Computed values

r2SCAN+rVV10 predicts that C₁₅H₁₆O₂ [P2₁, No. 4] has a Bader partial charge averaged over C sites of 0.13 e, a Bader partial charge averaged over H sites of 0.03 e and a Bader partial charge averaged over O sites of -1.20 e.
r²SCAN predicts that La₃Rh₂Zn₄ [C2/m, No. 12] has a single-crystal elastic constant C44 of 14.7 GPa, a single-crystal elastic constant C55 of 21.1 GPa, a single-crystal elastic constant C66 of 17.5 GPa, a single-crystal elastic constant C15 of -8.6 GPa, a single-crystal elastic constant C25 of -13.1 GPa and a single-crystal elastic constant C35 of -6.4 GPa.
r²SCAN predicts that C14 Be₂Mo has a single-crystal elastic constant C11 of 426 GPa, a single-crystal elastic constant C12 of 90.9 GPa, a single-crystal elastic constant C13 of 101 GPa, a single-crystal elastic constant C33 of 415 GPa and a single-crystal elastic constant C44 of 161 GPa.
r²SCAN predicts that Pd₃S₈ [R3̄, No. 148] has a modulus of rigidity of 21 GPa and an E-modulus of 58 GPa.
r²SCAN gives CGeTiV [P6₃mc, No. 186] a cell volume per atom of 12.5 Å³ per atom.
r²SCAN gives FGdS [P4/nmm, No. 129] a per cent change in a-axis length for a unit-cell volume change of 1 per cent of 0.32 and a percentage change in lattice constant c for a volume change of 1% of 0.36.
r²SCAN predicts that Cu₂NiS₄Sn [P1, No. 1] has a single-crystal elastic constant C44 of 45.5 GPa, a single-crystal elastic constant C55 of 37.9 GPa, a single-crystal elastic constant C66 of 32.7 GPa, a single-crystal elastic constant C14 of -3.7 GPa, a single-crystal elastic constant C15 of 2.1 GPa and a single-crystal elastic constant C16 of -4.4 GPa.
HSE gives marcasite-type OsP₂ a cell volume per atom of 14.5 Å³ per atom. Measurements on OsP2 (Pnnm) find a volume of 14.45 Å³/atom (120 K, diffraction).
r2SCAN+rVV10 predicts that Cl₈CsCu₂Pu [P3̄m1, No. 164] has a minimum copper–chlorine bond distance d_min of 2.14 Å, a minimum plutonium–chlorine bond distance d_min of 2.60 Å and a minimum cesium–chlorine bond distance d_min of 3.55 Å.
r2SCAN+rVV10 with HSE06 band edges gives Fm-3m Pt(111) on C2/c GdNbO4(110) (remark: this method failed a lab check: a barrier's change between two metals on one substrate; 4f levels left out) an n-type barrier height of 2.89 eV and a p-type barrier height of 2.29 eV.
HSE predicts that the I4̄2d copper indium diselenide (110)/F4̄3m copper(I) iodide (110) heterojunction (remark: not checked against measurements) has a VBM of CuInSe₂ relative to CuI of -0.09 eV and a CBM of CuInSe₂ relative to CuI of -1.90 eV.
r2SCAN+rVV10 gives Br₆Cs₂InLa [P2₁/c, No. 14] a principal component of the electric field gradient at the cesium site of -1.97 ×10²¹ V/m², an asymmetry parameter of the electric field gradient at Cs of 0.94, a Cs quadrupolar coupling constant C_Q (absolute value) of 0.163 MHz, a highest Cs NQR frequency of 0.032 MHz, a principal component of the electric field gradient at the lanthanum site of 2.42 ×10²¹ V/m² and an asymmetry parameter of the electric field gradient at La of 0.61.
r2SCAN+rVV10 gives Na3Tl2I5 [R-3m] a Tl 6s electron count per atom (filled states) of 2.0, a thallium 6s band centre (filled states only, valence band top at zero) of -4.12 eV, a Tl 6p electron count per atom (filled states) of 0.9, an I 5p electron count per atom (filled states) of 5.5 and an iodine 5p band centre (filled states only, valence band top at zero) of -1.65 eV.
r2SCAN+rVV10 gives C₈H₁₂I₂ [C2/c, No. 15] a cell volume per atom of 11.6 Å³ per atom. Measurements on it find a volume of 12.20 Å³/atom (143 K, diffraction).
WC gives AsCsF₆ [R3̄m, No. 166] a cell volume per atom of 16.5 Å³ per atom.
r2SCAN+U gives BaFeO₄Sr [Cmcm, No. 63] a Bader partial charge averaged over Ba sites of 1.54 e, a Bader partial charge averaged over Sr sites of 1.61 e, a Bader partial charge averaged over Fe sites of 1.93 e and a Bader partial charge averaged over O sites of -1.27 e.
r²SCAN predicts that β-B₄CuO₇ (absolute temperature 600 K) has a median heat-carrier MFP of 32 nm, a median v_g of heat-carrying phonons of 5.1 km s⁻¹ and a median relaxation time of heat-carrying phonons of 6.9 ps.
r²SCAN predicts that the Cu_Ir defect in Al₂Co₂IrMn₂Pt [P4̄m2, No. 115] (1/4 substitution) (remark: doubtful: it includes the strain energy of another functional's geometry) has a ΔE_sub of 1.33 eV.
r²SCAN gives AgGaZn₆ [R3̄, No. 148] a minimum Zn–Zn interatomic distance of 2.55 Å, a minimum zinc–gallium bond distance d_min of 2.69 Å and a minimum silver–zinc bond distance d_min of 2.72 Å.
r2SCAN+rVV10 gives SnRu2Se4 [P1] (remark: the magnetic order is undecided) a magnetic moment per atom of 0.00 μ_B/atom.
HSE gives BP₂Sb [P3m1, No. 156] a formation energy from the elements of 0.19 eV/atom.
GGA-PBEsol gives RaO [P63/mmc] an energy at which optical absorption first reaches 10 per micrometre of 3.349 eV, a reflectivity at 589 nm of 17.33 %, a real refractive index (589 nm) of 2.426, an extinction coefficient κ (λ = 589 nm) of 0.003, a real refractive index (193 nm) of 1.861 and an extinction coefficient κ (λ = 193 nm) of 1.327.
r²SCAN gives monoclinic HO₂Y an E above hull of 0.0 meV/atom, an atomization energy per atom of 5.90 eV/atom and a volumetric mass density of 4.58 g/cm3.
r²SCAN predicts that Ga₅SnSr₂ [Cmcm, No. 63] has a minimum Ga–Ga interatomic distance of 2.50 Å, a minimum gallium–tin bond distance d_min of 2.70 Å, a minimum strontium–gallium bond distance d_min of 3.32 Å and a minimum strontium–tin bond distance d_min of 3.44 Å.